For hafnium, the electron affinity is 0.18 eV. For rhodium, the electron affinity is 1.14 eV.